CuSe2Br [P21/c] | r2SCAN+rVV10 | average volume per atom: 25.0 Å^3/atom
BaSiAs2 [C2/m] | HSE06 | calculated lowest direct bandgap: 1.94 eV
RhPt2PdO6 [Cmmm] | r2SCAN | average volume per atom: 11.4 Å^3/atom
CuInS2:Li (N_Li = 10^19 cm⁻³, T_growth = 850 °C, anion share = 1, Cu share = 1) | VASP (PBEsol) | log₁₀(p/cm⁻³): 20.62 | log₁₀ of the concentration of compensating charges in cm⁻³: 17.99 | chemical-potential supersaturation: -0.827 eV
hexagonal GaPtMn, double counting: fixed, kelvin: 600 | PBEsol+DMFT at 600 K with a fixed double counting | relative DMFT spectral weight of the magnetic ions at the poorer gap edge (taken as 0 for no gap or a gap set by a wide band): 0.0 %
AgBa2Ge [Pmmn] | PBE | calculated VBM–CBM gap: 0.00 eV
NiNaF3 [Pm-3m] | PBE+U | average volume per atom: 12.9 Å^3/atom; vs expt.: NiNaF3 (Pnma): volume = 11.42 Å³/atom (diffraction)
NbVCN [Pmm2] | PBEsol | K_0: 314 GPa